Q: What does DFT-r2SCAN give for TiCrB4 (space group P6/mmm)?
A: The modulus of rigidity (G) is 222 GPa and the Young's modulus is 512 GPa.

Q: What does r2SCAN+U give for Sr7Mn4O12 (space group P21/c, #14)?
A: The electron effective mass m* is 2.60 mₑ.

In experiments on GdNi (Cmcm), the formation enthalpy is -60 kJ/mol (by direct synthesis calorimetry).
Task: estimate the revPBE result for GdNi (space group Cmcm, #63).
Answer: formation energy -0.41 eV atom⁻¹

Task: estimate the DFT-HSE06 result for Au2CuGa (space group P4/mmm, #123).
Answer: lowest zone-centre optic mode frequency (negative when imaginary) 35.03 1/cm

Q: What does DFT-r2SCAN give for Au2P7 (space group C2/m)?
A: The electron effective mass m* is 0.60 mₑ.

Q: What does r2SCAN+U give for Ba2NiTe3O12 (space group R-3m, #166)?
A: The mean Ba Bader volume is 28.2 Å^3, the mean Ni Bader volume is 8.6 Å^3, the mean Te Bader volume is 8.5 Å^3 and the mean O Bader volume is 14.1 Å^3.

Q: What does DFT-r2SCAN give for Hf2Si2TeSe (space group P4mm, #99) (remark: without LO-TO splitting)?
A: The highest optical phonon frequency at Γ is 331 1/cm.

Q: What does r2SCAN+rVV10 give for Y5Ge3 (space group P63/mcm)?
A: The modulus of rigidity (G) is 57 GPa and the Young's modulus is 137 GPa.

Q: What does DFT-HSE06 give for TiW2O8 (space group P2/c, #13)?
A: The formation energy is -2.31 eV atom⁻¹.

Task: estimate the DFT-r2SCAN result for WFe5Al4 (space group P4/mmm).
Answer: abs(m_spin) on Fe (SOC) 2.18 Bohr magnetons

Q: What does r2SCAN with HSE06 band edges give for a cobalt vacancy in CoPSe (space group Pbca, #61) (in the growth that favours it most) (remark: further charges may be stable)?
A: The E_f(q = 0, E_F = E_VBM) is 2.75 eV and the E_f(q = -1, E_F = E_VBM) is 3.52 eV.

Task: estimate the DFT-HSE06 result for NiCu3 (space group Pm-3m, #221) (on the lattice of NiPt3) (remark: doubtful; without LO-TO splitting).
Answer: highest optical phonon frequency at Γ 146 1/cm

Task: estimate the DFT-HSE06 result for HfAu4 (space group I4/m, #87).
Answer: electronic density of states near the Fermi level (within about 0.2 eV) 0.178 states/eV per atom

Q: What does r2SCAN with HSE06 band edges give for interstitial H in Cs3ZnH5 (space group I4/mcm) (in equilibrium with the phases into which the crystal would decompose)?
A: The E_f(q = +1, E_F = E_VBM) is -0.67 eV, the E_f(q = 0, E_F = E_VBM) is 1.98 eV and the E_f(q = -1, E_F = E_VBM) is 4.03 eV.

Task: estimate the DFT-HSE06 result for S_Si at the Er3Si5(0001)/Si(111) interface (1.3×10¹⁴ per cm²) (remark: a lone dopant may differ; an idealized interface; the same calculation in r2SCAN failed its lab check).
Answer: dopant segregation energy (interface minus Si bulk) -2.16 eV, segregation energy from bulk Er3Si5 0.62 eV and partition energy ΔE_part (Er3Si5 − Si) -2.78 eV

Q: What does RPA on RPBE's orbitals, for r2SCAN's lowest face give for Sc2SiS (space group Cmcm)?
A: The RPA surface energy is 0.71 J/m^2.

Task: estimate the DFT-r2SCAN result for Y2MgPd2 (space group P4/mbm, #127).
Answer: modulus of rigidity (G) 26.8 GPa, Young's modulus 72.3 GPa, Poisson's ratio 0.35, ρ_calc 6.19 g/cm^3, bulk modulus (K) 80.6 GPa and A^U 0.56

Q: What does r2SCAN+U give for Tutton salt Rb2Co(SeO4)2·6H2O?
A: The m_e* at 19° from a is 0.61 mₑ, the effective electron mass at 19° to the ab-plane normal is 0.62 mₑ and the b-axis electron effective mass is 0.64 mₑ.

Q: What does RPA@PBEsol give for Ta2MoFe (space group P4/mmm, #123) (remark: doubtful: it includes the strain energy of another functional's geometry)?
A: The formation energy is -0.15 eV atom⁻¹.

Q: What does r2SCAN+rVV10 with HSE06 band edges give for Ge(110) [Fd-3m] on a CdSiAs2(110) [I-42d] substrate (remark: not checked against measurements)?
A: The valence band lineup (Ge measured from CdSiAs2) is 0.82 eV and the conduction band lineup (Ge measured from CdSiAs2) is 0.03 eV.

Q: What does PBEsol+DMFT at 600 K with a fixed double counting, paramagnetic give for Mn2GeSi (space group P21, #4) (double counting: fixed, bands: pbesol, kelvin: 600)?
A: The theoretical paramagnetic-phase band gap from dynamical mean-field theory is 0.0 eV, the DMFT quasiparticle mass enhancement m*/m_b is 2.08, the γ per formula unit (DMFT) is 27.7 mJ/(mol K²), the maximum persistent local magnetic moment along one axis in the paramagnetic state (DMFT) is 0.90 Bohr magnetons and the maximum instantaneous local moment along a single axis (DMFT) is 2.08 Bohr magnetons.

Q: What does DFT-r2SCAN give for Y2IrGa3 (space group P63/mmc)?
A: The net spin moment with SOC is 0.22 μB per formula unit.

Task: estimate the PET-MAD-S 1.6 (machine-learned potential) result for InAl3SbAs3 (space group P3m1, #156).
Answer: C44 26.30 GPa, ν_VRH 0.275, Vickers hardness H_V from an empirical formula 4.840 GPa, aggregate compressional wave velocity V_P 4.872 km s⁻¹, transverse elastic wave velocity in the polycrystal 2.712 km s⁻¹ and Debye temperature Θ_D from the average sound velocity 304.2 K

Q: What does DFT-r2SCAN give for RaEuSi4N7 (space group P63mc)?
A: The volume per atom is 12.5 Å³ per atom.

Q: What does DFT-r2SCAN give for SrHf2N3 (space group Immm, #71)?
A: The incompressibility is 163 GPa.

Q: What does anisotropic Eliashberg theory in r2SCAN give for CaLa2Si2S2 (space group R-3m, #166)?
A: The anisotropic Eliashberg T_c (r2SCAN) is 1.4 K.

Task: estimate the DFT-PBEsol result for the (001) face of Nb3Pd (space group Cmmm, #65).
Answer: γ_surf 2.07 J/m^2

Q: What does r2SCAN+U give for CuMn2(AsO4)2 (space group P-1, #2)?
A: The m_e* at 11° from [110] is 2.5 mₑ and the m_e* at 16° from [1−10] is 9.4 mₑ.

Task: estimate the DFT-r2SCAN result for In2GaAlO6 (space group P-6m2, #187) (at 10 GPa).
Answer: volume per atom 10.8 Å³ per atom

Task: estimate the SOGGA result for a slab cut parallel to the (110) plane of Nb8Pt (about 14 Å thick, with Ta for the outermost Nb).
Answer: electronic density of states near the Fermi level (within about 0.2 eV) 0.938 states/eV per atom

Task: estimate the DFT-r2SCAN result for NdAlGe2O7 (space group P21/c).
Answer: minimum Ge–O interatomic distance 1.71 Å, minimum Al–O interatomic distance 1.78 Å and minimum Nd–O interatomic distance 2.36 Å

Q: What does r2SCAN+rVV10 give for MnVSe4 (space group C2/m, #12)?
A: The Fermi-level density of states is 0.31 per eV per atom.